Computed values

orthorhombic NbI3Cl2 (Imm2) by r2SCAN+rVV10 -> ρ_calc 3.97 g/cm^3, formation energy ΔE_cp relative to the most competing phases 62 meV/atom, cohesion energy 3.18 eV per atom
Al4SbAs3 (I-42m) by DFT (PBE) -> directional harmonic mean hole mass ⟨1/m_h*⟩⁻¹ 0.204 m_e
trigonal Li5CoNi2Si4 (P-3m1) by derived from the RPA on formation and cohesion (on PBEsol's orbitals) -> RPA formation energy per Li atom -0.83 eV
orthorhombic AgPt3O6 (Cmmm) by r2SCAN, from the optical spectrum -> Drude plasma frequency 2.45 eV
orthorhombic Al2TeSe2 (Imm2) by HSE06+D3 -> calculated E_g 0.97 eV
Co (Fm-3m) by MEAM (force field) -> longitudinal sound velocity v_l (polycrystalline) 5.946 km/s, S-wave velocity of the polycrystalline material 3.162 km/s, Θ_D (elastic) 472.2 K; vs measured: Debye temperature 410 K (cubic); Co (P63/mmc): longitudinal speed of sound 5.73 km/s (polycrystal), transverse speed of sound 3.1 km/s (293 K)
trigonal AgAl (P-3m1) by DFT (PBEsol) -> elastic constant C33 158.8 GPa, elastic constant C44 17.48 GPa, Hill-averaged Poisson ratio 0.385, longitudinal sound velocity v_l (polycrystalline) 4.435 km/s, S-wave velocity of the polycrystalline material 1.917 km/s, Θ_D (elastic) 254.2 K
rhombohedral Cu3UO6 (R-3) by r2SCAN+U -> net magnetic moment μ 0.00 μ_B/atom